compound, symmetry, system, method, cell volume per atom [Å3/atom], experiment
trigonal HfTaC2, #164, -, PBE, 12, -
rhombohedral nickel dichloride, #166, -, PBE, 24, volume 20.31 Å³/atom (diffraction)
UO3, Cmcm, -, r²SCAN, 20, UO3 (Pm-3m): volume 18.06 Å³/atom (diffraction)
rhombohedral gold(III) oxide chloride, #148, -, r²SCAN+rVV10, 19, volume 18.98 Å³/atom (diffraction)
tetragonal RhPtRuAl3, #99, -, PET-OMat-S (machine-learned potential), 14, -
trigonal Sc2Zr3Co13, #156, -, r²SCAN, 13, -
orthorhombic LiCaN, #62, -, r²SCAN, 14, -
tetragonal LaMnZn2, #123, "biaxial ε_∥ = -0.75%, (001) plane", SevenNet-l3i5 (machine-learned potential), 19, -
LiBiO2, Fdd2, -, r²SCAN+rVV10, 14, LiBiO2 (Ibam): volume 14.51 Å³/atom (diffraction)
VPt, P4/mmm, -, r²SCAN, 14, volume 14.08 Å³/atom (diffraction)
tetragonal Na3Ra5Pt, #107, -, r²SCAN, 55, -
orthorhombic ZnAl2GeP4, #31, -, r²SCAN+rVV10, 20, -
NaCl-type lanthanum monoselenide, -, -, PBEsol, 27, volume 27.65 Å³/atom (diffraction)
tetragonal Hg3Se, #123, -, r²SCAN, 26, -
layered LiRhO2, #166, -, PBE, 10, -
K2PdO2, Immm, -, HSE06, 16, -